First-principles data

- W2TiSe4Te2 in No. 156: rVV10 cell volume per atom 23.8 Å3/atom
- 2H-InAs, -4.5% biaxial strain parallel to (0001): sX-LDA (remark: doubtful: the gap is so narrow that the bands may be crossed or inverted) theoretical smallest direct gap 0.087 eV; vs experiment: InAs (wurtzite, P63mc): band gap = 0.44 eV (nanostructure, 300 K, polarized photocurrent spectroscopy)
- Hf2Ge in No. 140: DFT (r2SCAN) lattice parameter along the a axis 6.590 Å, lattice constant c 5.277 Å, D_calc 12.45 g/cm3, average distance from each atom to its closest neighbor 2.759 Å, average distance between Ge and its 10 nearest neighbours 2.783 Å; vs experiment: a = 6.595 Å (polycrystal, powder X-ray diffraction)
- Ba2MgN2 in No. 139: PET-OMAD-S (machine-learned potential) cell volume per atom 23.4 Å3/atom
- NH4Ge3O4(BO4) in No. 2, holes: r2SCAN with spin–orbit coupling (remark: The holes are so heavy that they may hop rather than move in bands, which the calculation assumes) thermoelectric power at 300 K and a carrier density of 1e+18 cm⁻³ 744 uV/K, thermoelectric power at 300 K and a carrier density of 1e+19 cm⁻³ 546 uV/K, thermoelectric power at 300 K and a carrier density of 1e+20 cm⁻³ 346 uV/K, thermoelectric power at 300 K and a carrier density of 1e+21 cm⁻³ 140 uV/K
- FrTiSe2 in No. 15: r2SCAN+rVV10 francium electric field gradient (V_zz) 9.00 ×10²¹ V/m², Fr-site field-gradient asymmetry parameter 0.49, titanium electric field gradient (V_zz) -4.47 ×10²¹ V/m², Ti-site field-gradient asymmetry parameter 0.23, unsigned quadrupole coupling constant (QCC) of Ti 26.7 MHz, frequency of the uppermost Ti NQR line 5.69 MHz
- 3R-MoSe2 in R3m, Se vacancy, site 3a at 0 0 0.42, in the growth that favours it most: r2SCAN+rVV10 with HSE06 band edges formation energy at the VBM for charge state +1 2.31 eV, formation energy at the VBM for charge state 0 1.85 eV, formation energy at the VBM for charge state -1 2.71 eV, formation energy at the VBM for charge state -2 3.99 eV
- ZrPdAl2 in No. 63, (1 1 2) face: DFT (r2SCAN) specific surface energy 1.76 J m⁻²
- KNa2CuBr4 in Cmcm: r2SCAN+rVV10 distance to the convex hull 22 meV/atom, cohesive energy 3.12 eV/atom, D_calc 3.63 g/cm3
- K3Na(SeS)(CO3) in No. 157: DFT (r2SCAN) total magnetic moment per atom 0.00 μB per atom
- BaLaCuSe3 in Pnma: r2SCAN+rVV10 ⟨V_Bader⟩(Ba) 26.1 Å3, ⟨V_Bader⟩(La) 21.9 Å3, ⟨V_Bader⟩(Cu) 14.7 Å3, ⟨V_Bader⟩(Se) 31.6 Å3
- Zn3MnSe4 in No. 121, (1 1 0) face, top layer ZnMnSe2, then Zn2Se2, from the bulk band edges: DFT (r2SCAN) E_vac − E_CBM 3.86 eV
- Fe(SeO4)F in No. 15: r2SCAN+U Néel temperature T_N 86 K, MFA critical temperature T_c 215 K, Curie–Weiss θ -259 K
- Pb2TiO(SeO3)2ClF in No. 4: r2SCAN shifted to the HSE06 gap direct optical absorption onset E_onset at 1 μm⁻¹ 4.05 eV, theoretical absorption edge offset above E_g 0.31 eV, direct optical absorption onset E_onset at 10 μm⁻¹ 4.76 eV, absorption coefficient at 589 nm from direct transitions 0.00 per μm, limiting efficiency of a 0.5-micrometre-thick solar cell based on the direct absorption spectrum 0.1 %
- ZrF4 in No. 14, S_F, Wyck. 4e, frac. coords [0.14, 0.66, 0.52]: r2SCAN with HSE06 band edges (remark: further charges may be stable) ZPL energy for hole capture by the -1 charge state 5.12 eV, relaxation energy for hole capture in charge state -1 1.34 eV, mean phonon energy ħω for hole capture at q = -1 53 meV, lower bound on the electron–phonon coupling strength (Huang–Rhys S) for hole capture at defect charge -1 25.4, classical activation barrier to radiationless hole capture at a centre of charge -1 2.67 eV, peak emission energy E_em for hole capture at charge -1 (if radiative) 3.78 eV
- C12H15Cl2NO4 in No. 2: r2SCAN with spin–orbit coupling electronic band gap at the r2SCAN+SOC level 3.97 eV